First-principles data

Crystal  Symmetry  System  Theory  Result  measured
NbSe2  P-6m2  Ir substituting for Nb (site 1 of 3), 1 in 12  rev-vdW-DF2  substitution energy E_sub 1.76 eV  -
Nb₂Fe₃Ru  P6₃/mmc  -  r²SCAN  PDOS(E_F) of niobium 4d orbitals per eV per atom of Nb 1.17; PDOS(E_F) of iron 3d orbitals per eV per atom of Fe 0.67; PDOS(E_F) of ruthenium 4d orbitals per eV per atom of Ru 0.82  -
Sr₈Ru₃N₈  C2/m  -  r²SCAN  single-crystal elastic constant C46 2.1 GPa  -
Mg₁₂RhIn₃  P4/mmm  -  r²SCAN  average QTAIM charge of Mg 1.20 e; average QTAIM charge of Rh -5.04 e; average QTAIM charge of In -3.12 e  -
NbV₂Ga₂  P4/mbm  -  r²SCAN  ρλ figure of merit along the worst transport axis 31.7 ×10⁻¹⁶ Ω m²  -
Hf₂Ru  I4/mmm  same cell size and shape as Ti₂Ru  optB88-vdW  N(E) within ~0.2 eV of E_F 0.719 states/eV per atom; mean Fermi speed 4.547 10⁵ m/s  -
NaCl-type cadmium selenide  -  -  MS2  cell volume per atom 22.7 Å3/atom  CdSe (P63mc): volume 28.05 Å³/atom (diffraction)
C₁₄H₁₀Cl₂Cu₂N₄  P2₁/c  -  r²SCAN  band gap E_g neglecting spin-orbit coupling (r2SCAN) 0.83 eV  -
Ag₃AlTe₄  I4̄2m  -  r²SCAN+rVV10  wavelength of the dip in R(λ) 580 nm; R at the reflectance dip 5 %  -
Li2ZrP2  P-3m1  -  r²SCAN  PDOS(E_F) of zirconium 4d orbitals per eV per atom of Zr 0.091; PDOS(E_F) of phosphorus 3p orbitals per eV per atom of P 0.026  -
RbTlF₂  Pmc2₁  -  r²SCAN  E_form -2.36 eV per atom  -
lutetium scandate  P6₃cm  -  r²SCAN  maximum thickness-shear electromechanical coupling coefficient k² 0.3 %; maximum e_31,f of a clamped film 0.20 C/m²; largest energy harvesting figure of merit e_31,f²/ε 0.3 GPa  -
CoSb2  P21/c  -  r²SCAN  cell volume per atom 20.1 Å3/atom  -
Sc₂MgSn₂  P4/mbm  119Sn Mössbauer spectrum  r²SCAN  Sn isomer shift relative to CaSnO₃ or SnO₂ 1.83 mm/s; quadrupole splitting ΔE_Q of Sn -1.29 mm/s; principal EFG component V_zz at the Sn site 14.1 ×10²¹ V/m²; EFG asymmetry (Sn) 0.78  -
manganese(II) phosphide  Pnma  -  r²SCAN  cell volume per atom 14.2 Å3/atom  -
Cd₅ZnSe₂S₂Te₂  Cm  -  PET-MAD-S 1.6+D3(BJ) (machine-learned potential)  E_form -0.71 eV per atom  -
Rb₃GdP₂S₈  P2₁  -  r²SCAN+rVV10  4p-projected electron count per Rb site in the occupied bands 6.0; occupied Rb 4p band center relative to the valence band maximum -10.23 eV; 5d-projected electron count per Gd site in the occupied bands 1.8; 4f-projected electron count per Gd site in the occupied bands 7.1; occupied Gd 4f band center relative to the valence band maximum -4.57 eV; 3p-projected electron count per P site in the occupied bands 2.8  -
TiNiCuAl  F4̄3m  under 4 GPa pressure  PBEsol  frequency of the lowest Γ-point optical mode (negative values denote imaginary frequencies) 141.3 cm^-1  -
Ti₂Ni₂Al  P4₂/mnm  -  r²SCAN  rigidity modulus 65.4 GPa; elastic modulus (E) 173 GPa; lateral contraction ratio ν 0.32; mass per unit volume 5.79 g/cm^3; K 163 GPa; universal anisotropy index (5G_V/G_R + K_V/K_R − 6) 0.10  -
Cs₇TlNi₈Cr₁₂O₄₈  R3  -  r²SCAN+U  computed electronic band gap 2.81 eV  -
ScPd₄Ag₃  I4/mmm  -  r²SCAN  PDOS(E_F) of scandium 3d orbitals per eV per atom of Sc 0.31; PDOS(E_F) of palladium 4d orbitals per eV per atom of Pd 0.18; PDOS(E_F) of silver 4d orbitals per eV per atom of Ag 0.088  -
IrRhCdPb  F4̄3m  same cell size and shape as IrRhCdGa  HSE06  computed electronic band gap 0.00 eV  -
C₁₂H₁₁N₃O₃  P1̄  -  r²SCAN+rVV10  E_form -0.12 eV per atom  -
BaMg₅Ge₂  Immm  -  r²SCAN  electronic density of states at the Fermi level N(E_F) 0.23 per eV per atom  -